Calculated properties

compound	space group	system	functional	remark	result	experiment
Am2Ge2O7	Fd-3m	at 600 K	r²SCAN	-	frequency below which heat is carried (50%) 56 cm-1; frequency below which heat is carried (90%) 216 cm-1	-
TaMo7F48	Immm	-	HSE06+D3	-	computed band gap 0.99 eV	-
CuPtCrO6	C2/c	-	r2SCAN+U	-	states at the Fermi level per eV per atom of its element (Cu 3d) 0.30; states at the Fermi level per eV per atom of its element (Pt 5d) 0.49; states at the Fermi level per eV per atom of its element (Cr 3d) 0.78; states at the Fermi level per eV per atom of its element (O 2p) 0.36	-
LaPd2SbAs	P4/nmm	-	r²SCAN	-	states at Fermi level with spin-orbit coupling 0.32 per eV per atom	-
BaMgSnTe3	P21/m	-	r2SCAN+rVV10	-	elastic constant (C46) -1.8 GPa	-
amorphous Hf45Al26Zr22Ti7 oxide	-	-	r2SCAN+rVV10	a learned potential made the glass	mean Born charge (Al) 3.07 e; mean Born charge (Hf) 4.98 e; mean Born charge (O) -2.38 e; mean Born charge (Ti) 4.62 e; mean Born charge (Zr) 4.98 e	-
ThSe3	P21/m	-	r2SCAN+rVV10	-	shear modulus 16.7 GPa; Young's modulus 42.6 GPa; Poisson ratio 0.28; density 6.70 g/cm³; hydrostatic bulk modulus 28.6 GPa; universal anisotropy index 1.4	density = 6.69 g/cm³ (ZrSe3 type, directly measured, not X-ray)
BaSi7P10	P1	-	r²SCAN	-	vibrational free energy (50 K) 56 meV/atom; vibrational free energy (100 K) 54 meV/atom; vibrational free energy (200 K) 43 meV/atom; vibrational free energy (298 K) 24 meV/atom; vibrational free energy (600 K) -72 meV/atom; vibrational free energy (1000 K) -257 meV/atom	-
C30H18	P21/c	-	rVV10	-	volume 9.1 Å³/atom	volume = 9.30 Å³/atom (100 K, diffraction)
Ru2TaSn	I4/mmm	-	r²SCAN	-	interband ε2 (0.5 eV) 1.4; interband ε2 (0.75 eV) 4.5; interband ε2 (1 eV) 4.8; interband ε2 (1.25 eV) 6.8; interband ε2 (1.5 eV) 12; interband ε2 (2 eV) 20	-
ScTiRh	P4/nmm	-	r²SCAN	-	interband ε2 (0.5 eV) 74; interband ε2 (0.75 eV) 49; interband ε2 (1 eV) 42; interband ε2 (1.25 eV) 31; interband ε2 (1.5 eV) 28; interband ε2 (2 eV) 27	-
Ca3Ir2Zn3	Pnma	-	r²SCAN	-	states at Fermi level with spin-orbit coupling 0.42 per eV per atom; cohesive energy with spin-orbit coupling 3.36 eV/atom	-